First-principles data

PBE0 run on HgSiF6 (R-3, #148), on the lattice of HgGeF6 finished: computed Eg = 6.01 eV
r2SCAN+rVV10 run on C13H16N4O3 (P-1) finished: conduction-band effective mass = 6.00 m_e
DFT-r2SCAN run on double perovskite TaAlSr2O6 (Fm-3m, #225), at 600 K finished: CV = 3.25 MJ/(m³ K)
r2SCAN+U run on Cu2MnTeO6 (R3) finished: computed SOC-corrected band gap = 0.00 eV
DFT-r2SCAN run on Na2B12H12 (P21/c) finished: Fröhlich α (electrons) = 2.67, electron-polaron binding energy Eb = 66 meV, electron polaron effective mass = 0.94 m_e, average LO phonon energy = 24 meV
DFT-r2SCAN run on Hf-Pd-Al compound Hf3Pd12Al (P4/mmm, #123) finished: Hf 5d PDOS at EF (states/eV/Hf atom) = 0.15, Pd 4d PDOS at EF (states/eV/Pd atom) = 0.035, Al 3p PDOS at EF (states/eV/Al atom) = 0.14
the study of doping limits (r2SCAN, against HSE06's band edges) run on lithium magnesium indium sulfide (LiMg4InS6) (C2/m, #12) finished: p-type doping limit above the VBM = 1.01 eV, EC − EF at the n-type doping limit = 0.94 eV, lesser of the p-type doping limit above EV and the n-type doping limit below EC = 0.94 eV
HSE06 + spin-orbit coupling run on Si1−xGex (x = 0.84375)/Si1−xSnx (x = 0.09375) heterostructure, strained to Ge (001) finished: conduction band offset ΔEc (positive if lower in Si0.15625Ge0.84375) = -0.608 eV, computed Eg(Si0.15625Ge0.84375) = 0.844 eV
DFT-HSE06 run on Sc4SbP2S (Cmmm, #65) finished: average DOS within approximately ±0.4 eV of the Fermi level = 0.223 states/eV per atom, G_VRH = 63.73 GPa, polycrystalline Young's modulus (Hill) = 156.3 GPa, highest Γ-point phonon frequency of the simulation cell = 314.1 cm⁻¹, E_mix (ref. Sc4Sb3S and Sc4P3S, both Cmmm) = 62.41 meV per atom, νH = 0.226
a dielectric-dependent hybrid + spin-orbit coupling run on LaScO3/KNbO3 heterostructure, strained to KNbO3 (001) (remark: this method failed a lab check: barrier for electrons) finished: conduction band offset ΔEc (positive if lower in LaScO3) = -3.20 eV
DFT-HSE06 run on V5Mo (P4/mmm) finished: average DOS within approximately ±0.2 eV of the Fermi level = 1.091 states/eV per atom
r2SCAN+rVV10 run on VTc(100)/LaZn5(11-21) junction finished: work of separation W_sep = 3.74 J m⁻², shortest interatomic distance across the interface = 2.57 Å, contact potential difference = 0.26 eV
DFT-HSE06 run on CdCN2 (R-3m, #166) finished: unit cell dimension a = 3.570 Å, length of lattice vector c = 14.49 Å, mass density = 4.748 g cm⁻³, average nearest-neighbor distance = 1.513 Å, Cd–neighbour distance averaged over the 6 closest atoms = 2.381 Å [expt.: a = 3.532, c = 14.555 Å (diffraction)]
DFT-r2SCAN run on Sm-Mg-Pd compound SmMgPd (P-62m, #189) finished: Tc (μ* = 0.10, no 4f moments) = 1.9 K, Tc (μ* = 0.16, no 4f moments) = 0.73 K
r2SCAN+SOC run on strontium gold indium germanide (SrAuIn2Ge) (I4mm, #107), +1% uniaxial strain along [110] finished: average DOS within approximately ±0.2 eV of the Fermi level = 0.240 states/eV per atom, strain energy per atom = 0.591 meV per atom, uniaxial stress (tension positive) = 0.751 GPa
DFT-r2SCAN run on Dion–Jacobson Nb2BiCsO7 finished: max. EO coefficient rij = 16.4 pm/V, largest EO figure of merit n³r = 166 pm/V, max. EO figure of merit n³r/εr (εr parallel to the field) = 6.52 pm/V
DFT (LDA) run on ZnSiSe (P3m1) finished: average DOS within approximately ±0.2 eV of the Fermi level = 0.304 states/eV per atom, average band velocity magnitude at EF = 9.195 10⁵ m/s
r2SCAN + spin-orbit coupling run on SrN2O6 (Pa-3, #205), electrons as charge carriers (remark: The electrons are so heavy that they may hop rather than move in bands, which the calculation assumes) finished: peak thermoelectric power factor per relaxation time at room temperature = 6.1 ×10¹⁰ W/(m K² s), peak thermoelectric power factor per relaxation time at 600 K = 4.8 ×10¹⁰ W/(m K² s), peak thermoelectric power factor per relaxation time at 900 K = 4.3 ×10¹⁰ W/(m K² s)
r2SCAN + spin-orbit coupling run on barium iridium phosphide (BaIrP) (P213, #198), free holes (remark: The undoped crystal's own electrons and holes change the coefficient by 10 μV/K or more up to 10²¹ per cm³ at 300 K, up to 10²¹ at 600 K and up to 10²¹ at 900 K, and the second set's often at heavier doping and lower temperature too. Those values, of which some even have their sign reversed, hang on the overlap, and on giving electrons and holes the same relaxation time. r2SCAN can close a real gap. HSE06 gives these bands no gap) finished: Seebeck coefficient at 900 K and a carrier concentration of 1e+18 cm⁻³ = 3 uV/K, Seebeck coefficient at 900 K and a carrier concentration of 1e+19 cm⁻³ = 3 uV/K, Seebeck coefficient at 900 K and a carrier concentration of 1e+20 cm⁻³ = 4 uV/K, Seebeck coefficient at 900 K and a carrier concentration of 1e+21 cm⁻³ = 10 uV/K
r2SCAN + spin-orbit coupling run on ScAlWO6 (P-31c), holes finished: Seebeck coefficient at 600 K and a carrier concentration of 1e+18 cm⁻³ = 816 uV/K, Seebeck coefficient at 600 K and a carrier concentration of 1e+19 cm⁻³ = 618 uV/K, Seebeck coefficient at 600 K and a carrier concentration of 1e+20 cm⁻³ = 420 uV/K, Seebeck coefficient at 600 K and a carrier concentration of 1e+21 cm⁻³ = 225 uV/K
r2SCAN+SOC run on gold indium tin antimonide (Au4In3Sn3Sb2) (R3m, #160) (remark: doubtful: it includes the strain energy of another functional's geometry) finished: ΔHf = -0.10 eV per atom
DFT-r2SCAN run on Zr-Ni-Pd-Al compound ZrNiPdAl5 (I4mm, #107) finished: wavelength of the dip in R(λ) = 430 nm, dip reflectance = 48 %
r2SCAN+rVV10 run on UH4C8O6 (P-1, #2) finished: effective hole mass along a direction 8° from the a axis = 0.84 m_e, effective mass of holes at 8° to the ac-plane normal = 4.2 m_e
DFT-PBEsol run on silver indium selenide (AgInSe2) (R-3m, #166), Zn substitutional on In (ZnIn), 1 in 7 finished: average DOS within approximately ±0.4 eV of the Fermi level = 0.401 states/eV per atom
r2SCAN with HSE06 band edges run on SnZnAsP (I212121, #24), O substitutional on P (OP), in the growth that favours it most finished: formation energy for EF in the middle of the band gap = 2.02 eV
r2SCAN with HSE06 band edges run on CsNbB2O6 (Pmn21), interstitial H finished: transition level ε(+/0) measured from the VBM = 3.66 eV, transition level ε(+/0) measured down from the CBM = 1.16 eV
DFT-PBEsol run on Fe-Al-Cd compound Fe6AlCd (Pm-3, #200), 1 + 1 superlattice finished: computed Eg = 0.00 eV
DFT-r2SCAN run on Sc3Ge2S (Immm, #71) finished: electron-phonon coupling parameter λep = 0.33, share of the total EPC constant due to the three lowest-frequency phonon branches = 32 %, Tc = 0.00 K, anisotropic Tc = 0.00 K, γ (with electron-phonon mass enhancement) = 7.5 mJ/(K² mol of formula units), sum of the spin-up and spin-down DOS at the Fermi energy = 0.40 per eV per atom
r2SCAN+rVV10 run on C14H10ClNO2 (P-1) finished: hole effective mass along [010] = 4.4 m_e, hole effective mass at 25° from the normal to the bc plane = 42 m_e
DFT-HSE06 run on cobalt niobium telluride (CoNbTe2) (Cmce, #64) finished: computed Eg = 0.00 eV
PET-OMat-S (machine-learned potential) run on calcium zirconium nitride (CaZrN2) (R-3m, #166), at 1.5 GPa finished: volume = 13.3 Å3/atom
DFT-r2SCAN run on KLi2Sb (Fm-3m) finished: ΔHf = -0.62 eV per atom